First-principles data

When monoclinic NaTl2PuCl6 [P21/c] is calculated with HSE06, the calculated band gap Eg is 3.73 eV. We ran HSE06 on Cs3Cd2Cl7 [I4/mmm] and found that its calculated band gap Eg is 3.82 eV. Measurements on Cs3Cd2Cl7 (Ruddlesden-Popper n=2, I4/mmm) find an optical gap of 4.7 eV (nanostructure, diffuse reflectance UV-vis). When trigonal RaCa2Sn3Te3O18 [P312] is calculated with r²SCAN, the calculated band gap Eg is 3.42 eV. When HfSi [Fm-3m] is calculated with r²SCAN, the calculated band gap Eg is 0.00 eV. We ran DD-RSH-CAM on monoclinic HgGa2S2Se2 [C2] (at 1 GPa) and found that its calculated band gap Eg is 2.56 eV. We ran r²SCAN on rhombohedral La3EuHf4O14 [R-3m] and found that its calculated band gap Eg is 0.69 eV. We ran r2SCAN+U on rhombohedral Ni5Nb(PO4)6 [R3] and found that its calculated band gap Eg is 0.42 eV. We ran HSE06 on triclinic HgAlBr4 [P-1] and found that its calculated band gap Eg is 3.33 eV.